DFT (r2SCAN) gives Hg2CdZnS4 [I-42m] an electronic contribution to the dielectric constant of 7.25, a vibrational part of the static dielectric constant of 8.04, a real part of the refractive index of 2.69, a n_max − n_min of 0.030, a sub-gap reflectivity R of 0.210 and an electronic dipole polarizability of 31.1 Å³ per formula unit. r²SCAN+rVV10 and HSE06 predicts that orthorhombic Mn₃Rb₂Se₄ [Ibam] has an electronic contribution to the dielectric constant of 4.53, a vibrational part of the static dielectric constant of 3.10, a real part of the refractive index of 2.13, a n_max − n_min of 0.146, a sub-gap reflectivity R of 0.130 and an electronic dipole polarizability of 31.4 Å³ per formula unit. hybrid DFT (HSE06) predicts that Eu(SO4)(OH) [P21/c] has an electronic contribution to the dielectric constant of 3.05, a real part of the refractive index of 1.75, a n_max − n_min of 0.020, a sub-gap reflectivity R of 0.074 and an electronic dipole polarizability of 8.67 Å³ per formula unit. r²SCAN and HSE06 predicts that orthorhombic CuF₇P [Imma] has an electronic contribution to the dielectric constant of 1.92, a vibrational part of the static dielectric constant of 2.97, a real part of the refractive index of 1.39, a n_max − n_min of 0.066, a sub-gap reflectivity R of 0.026 and an electronic dipole polarizability of 6.54 Å³ per formula unit. r²SCAN and HSE06 predicts that tetragonal Cu₄O₁₇P₄SrTi [P42₁2] has an electronic contribution to the dielectric constant of 3.16, a vibrational part of the static dielectric constant of 6.43, a real part of the refractive index of 1.78, a n_max − n_min of 0.006, a sub-gap reflectivity R of 0.078 and an electronic dipole polarizability of 31.8 Å³ per formula unit. hybrid DFT (HSE06) gives rhombohedral F₆RhZn [R-3] an electronic contribution to the dielectric constant of 2.86, a real part of the refractive index of 1.69, a n_max − n_min of 0.035, a sub-gap reflectivity R of 0.066 and an electronic dipole polarizability of 8.94 Å³ per formula unit. hybrid DFT (HSE06) gives trigonal Fe₃O₁₄SbSi₂Sr₃ [P321] an electronic contribution to the dielectric constant of 3.33, a real part of the refractive index of 1.82, a n_max − n_min of 0.043, a sub-gap reflectivity R of 0.085 and an electronic dipole polarizability of 32.4 Å³ per formula unit. BLYP gives Bi12GeO20 [I23] an electronic contribution to the dielectric constant of 5.87. r²SCANh gives triclinic KLi₃Lu₄O₁₆Si₄ [P1] an electronic contribution to the dielectric constant of 2.92, a frequency of the lowest Γ-point optical mode of 43 1/cm and a highest Γ-point phonon frequency including LO–TO splitting of 1083 1/cm. hybrid DFT (HSE06) gives orthorhombic CaO₅Ti₂ [Cmcm] an electronic contribution to the dielectric constant of 3.21, a real part of the refractive index of 1.79, a n_max − n_min of 0.036, a sub-gap reflectivity R of 0.081 and an electronic dipole polarizability of 12.0 Å³ per formula unit. DFT (r2SCAN) predicts that orthorhombic Ca₂S₄Zr [Pbam] has an electronic contribution to the dielectric constant of 6.01, a vibrational part of the static dielectric constant of 30.6, a real part of the refractive index of 2.45, a n_max − n_min of 0.220, a sub-gap reflectivity R of 0.177 and an electronic dipole polarizability of 23.9 Å³ per formula unit. HSE06+D3 gives cubic indium phosphide [F-43m] an electronic contribution to the dielectric constant of 8.87, a frequency of the lowest Γ-point optical mode of 315 1/cm and a highest Γ-point phonon frequency including LO–TO splitting of 358 1/cm. As measured, InP (F-43m) has an electronic permittivity of 9.61. DFT (r2SCAN) gives orthorhombic CaGa₄O₈Sr [Imm2] an electronic contribution to the dielectric constant of 3.27, a vibrational part of the static dielectric constant of 10.3, a real part of the refractive index of 1.81, a n_max − n_min of 0.053, a sub-gap reflectivity R of 0.083 and an electronic dipole polarizability of 19.4 Å³ per formula unit. DFT (r2SCAN) predicts that SrGe(BO3)2 [R-3] has an electronic contribution to the dielectric constant of 3.04, a vibrational part of the static dielectric constant of 5.88, a real part of the refractive index of 1.74, a n_max − n_min of 0.112, a sub-gap reflectivity R of 0.074 and an electronic dipole polarizability of 10.5 Å³ per formula unit. r²SCAN and r²SCAN+rVV10 predicts that rhombohedral HfO₃Sn [R-3] has an electronic contribution to the dielectric constant of 4.44, a vibrational part of the static dielectric constant of 9.64, a real part of the refractive index of 2.11, a n_max − n_min of 0.154, a sub-gap reflectivity R of 0.127 and an electronic dipole polarizability of 10.8 Å³ per formula unit. hybrid DFT (HSE06) gives orthorhombic Mg₂N₃Ta [Cmc2₁] an electronic contribution to the dielectric constant of 4.73, a real part of the refractive index of 2.18, a n_max − n_min of 0.073, a sub-gap reflectivity R of 0.137 and an electronic dipole polarizability of 10.5 Å³ per formula unit.